CaLaMgAg (space group P4mm) / r²SCAN / mean local plus induced spin moment per La atom 0.23 μ_B
Cu6TaNbSe8 (space group F-43m), interstitial H / r2SCAN with HSE06 band edges / FWHM at room temperature of the luminescence from electron capture by a centre of charge +1 0.45 eV
tetragonal Ce4PuO10 (space group No. 139) / r²SCAN / cohesive energy (E_coh) 6.86 eV per atom / crystallographic density Dx 8.01 g cm⁻³
beta-BaCu4S3, Co on the Cu site (Co_Cu), 8f site, fractional coordinates 0, 0.5, 0.13 / r2SCAN with HSE06 band edges (remark: The perfect crystal gains by a distortion that a defect or a carrier set off in another calculation, so it is probably unstable at 0 K, and these numbers are for the undistorted form) / trap level Et − Ev (+/0) 0.47 eV / donor ionization energy (+/0) 0.41 eV
rhombohedral Cs3Rb2CuBiSb (space group No. 160), pressure: 2 GPa / CHGNet 0.3.0 (machine-learned potential) / mean atomic volume 37 Å^3/atom
orthorhombic LaNiZnGa2 (space group No. 44) / r²SCAN / E_form -0.5 eV per atom
monoclinic Au6AlSn (space group No. 12) / r²SCAN / R(450 nm) 65 % / R(550 nm) 68 % / R(633 nm) 72 % / R(650 nm) 72 %
Mg2MnRuN4 (space group C2/m) / r²SCAN / net magnetic moment μ 0.0 μB per atom
NaCl-type dysprosium monosulfide / r2SCAN with the coupling to phonons / Sommerfeld constant γ from r2SCAN 3.40 mJ/(mol K²)
triclinic C11H12N2OS (space group No. 2) / r2SCAN+rVV10 / bulk modulus B 13 GPa
triclinic Ag3Cu3P2S8 (space group No. 1) / r²SCAN / mean onsite force constant of the silver atoms 48 N/m / mean onsite force constant of the copper atoms 60 N/m / mean onsite force constant of the phosphorus atoms 301 N/m / mean onsite force constant of the sulfur atoms 154 N/m
beta-indium monoselenide, initial space group P63/mmc / PET-MAD-S 1.6+D3(BJ) (machine-learned potential) / bulk modulus B 29 GPa [experimental value: InSe (3-layer polytype, R3m): bulk modulus = 35 GPa (ultrasonic measurement)]